DFT results

Sc2Zr3MoN6 (Cmmm)
functional: DFT-PBEsol
crystallographic density D_x: 6.71 g/cc
decomposition energy ΔE_d (compound minus competing phases): 62 meV atom⁻¹
DOS at E_F: 0.40 per eV per atom

Au (001) coating on Sr-terminated SrZrO3 (101) (orthorhombic perovskite type)
functional: r²SCAN+rVV10
equilibrium interfacial distance d_0: 2.60 angstrom

InAlO3 (Pnma)
functional: DFT (r2SCAN)
In-site V_zz: -8.12 ×10²¹ V/m²
(V_xx − V_yy)/V_zz at the In site: 0.55
unsigned quadrupole coupling constant (QCC) of In: 152 MHz
highest In NQR frequency: 24.6 MHz
Al-site V_zz: 0.69 ×10²¹ V/m²
(V_xx − V_yy)/V_zz at the Al site: 0.24

melt-quenched amorphous (TiO2)0.837(Ta2O5)0.122(Lu2O3)0.041
functional: r²SCAN+rVV10
remark: a learned potential made the glass
mass density ρ_m: 5.30 g/cc

melt-quenched amorphous Si0.73Al0.27O1.624N0.161
functional: r²SCAN+rVV10
remark: a learned potential made the glass
dens.: 2.401 g/cc
E-modulus: 85.9 GPa
average cation coordination number: 4.02
mean bond length ⟨d⟩: 1.673 angstrom
formation energy per atom (E_form): -2.79 eV/atom

C6H6AgBF4N4 (Pc), free holes
functional: HSE06 + spin-orbit coupling
Seebeck coefficient at 600 K and a carrier concentration of 1e+18 cm⁻³: 681 μV K⁻¹
Seebeck coefficient at 600 K and a carrier concentration of 1e+19 cm⁻³: 482 μV K⁻¹
Seebeck coefficient at 600 K and a carrier concentration of 1e+20 cm⁻³: 285 μV K⁻¹
Seebeck coefficient at 600 K and a carrier concentration of 1e+21 cm⁻³: 101 μV K⁻¹

6H-SiC (0001) covered by Pt3Ga
functional: r²SCAN with HSE06 band edges
remark: this method failed its lab check
n-type Schottky barrier height: 1.74 eV
p-type Schottky barrier height: 1.17 eV

PtPbBiO6 (P312)
functional: DFT (r2SCAN)
min. optical phonon freq. at Γ (imag. as negative): 71.54 cm-1

Fe3Al2Si3 (P-1), (10-1) facet, NM calculation
functional: DFT (r2SCAN)
surface energy: 2.04 J/m²

GaF3 (R-3c), interstitial Li, in the growth that favours it most
functional: r²SCAN with HSE06 band edges
remark: further charges may be stable
formation energy in the +1 charge state with the Fermi level at the valence band maximum: -5.54 eV

CaAlSn (P63/mmc)
functional: DFT (r2SCAN)
average volume per atom: 26.0 Å³/atom

IrO2 (iridium oxide) (P4_2/mnm), under uniaxial strain of +2% in the [110] direction
functional: mBEEF
average volume per atom: 10.7 Å³/atom
measured: unstrained IrO2 (P42/mnm): volume 10.68 Å³/atom (diffraction)

VRhSb (F-43m), external pressure of 5 GPa
functional: hybrid DFT (HSE06)
net magnetization: 0.38 Bohr magnetons per atom

LaRhIn2 (Cmcm), (021) facet
functional: DFT (r2SCAN)
work function φ: 3.54 eV

Mo2Re2S7Te (Pm)
functional: HSE06+D3(BJ)
DOS near E_F (about ±0.4 eV): 0.343 states/eV per atom

hexagonal NbSe2 (0001)/tetragonal FePt (101) junction
functional: r²SCAN+rVV10
shortest film–substrate distance: 2.48 angstrom

SrAg4Zn (P-6m2), (0001) in-plane biaxial strain of +2%
functional: optB88-vdW
E_strain: 4.647 meV atom⁻¹
mean biaxial stress (tension positive): 1.658 GPa

Cu2Sc2Ge4O13 (P2_1/m)
functional: DFT (r2SCAN)
ΔE to next VB (same spin): 0.00 eV

Pd3Cd (Pmm2)
functional: DFT-PBEsol
DOS near E_F (about ±0.2 eV): 0.831 states/eV per atom
Fermi velocity averaged over the Fermi surface: 3.281 10⁵ m/s
direction-averaged ω_p: 4.542 eV
orientation-averaged ρλ product: 10.44 10⁻¹⁶ Ω m²

Sc12Ni6Si (Im-3)
functional: DFT (r2SCAN)
enthalpy of formation: -0.39 eV/atom

PbFCl-type LaSF (001)/cubic PbS (100) junction
functional: r²SCAN+rVV10
work of separation: 1.07 J/m²
shortest film–substrate distance: 2.71 angstrom
interface dipole potential: 0.868 eV

Pd3NiGe4 (Pm), arsenic substituting for germanium (next to 2 Ge, 2 Ni and 4 Pd), site fraction 1/16
functional: hybrid DFT (HSE06)
DOS near E_F (about ±0.4 eV): 0.248 states/eV per atom

bulk 2H-tungsten disulfide, migration of the titanium interstitial, charge state +1, unpaired electrons: 3
functional: RPA+ on r²SCAN's orbitals
remark: this method missed its lab check
migration energy within the (0 0 1) plane: 0.96 eV

Sc3PdSe (Cmcm)
functional: DFT (r2SCAN)
nearest-neighbour bond length d(Sc–Se): 2.64 angstrom
nearest-neighbour bond length d(Sc–Pd): 2.69 angstrom

Fd-3m Si(111) on Fm-3m ThO2(111)
functional: r²SCAN+rVV10
shortest film–substrate distance: 1.76 angstrom

Hf4AuZn3 (Pmm2)
functional: DFT (r2SCAN)
enthalpy of formation: -0.29 eV/atom

γ-AgI (110)/trigonal BiPO4 (10-10) junction
functional: r²SCAN+rVV10
shortest film–substrate distance: 2.42 angstrom

Sr4PbO6 (R-3c)
functional: DFT (r2SCAN)
average volume per atom: 16.1 Å³/atom

film of TixSn1−xO2 (x = 0.6) on GaN
functional: DFT (r2SCAN)
remark: a learned potential made the glass
gate dielectric density: 4.292 g/cc
ε_∞ of the gate dielectric: 4.113

TiCoIrIn (F-43m)
functional: DFT (r2SCAN)
R at λ = 450 nm: 57 %
R at λ = 550 nm: 53 %
R at λ = 633 nm: 47 %
R at λ = 650 nm: 47 %

MnCl2·2H2O (C2/m)
functional: hybrid DFT (HSE06)
high-frequency dielectric constant ε_∞: 2.70
refractive index: 1.64
birefringence: 0.101
reflectivity below the band gap: 0.059
electronic polarizability volume: 9.82 Å³ per formula unit
measured: refractive index 1.613 (at 589 nm, middle principal value, 298 K)

InTlCl6 (R-3)
functional: DFT (LDA)
remark: doubtful
hole effective mass (harmonic mean over directions): 1.098 mₑ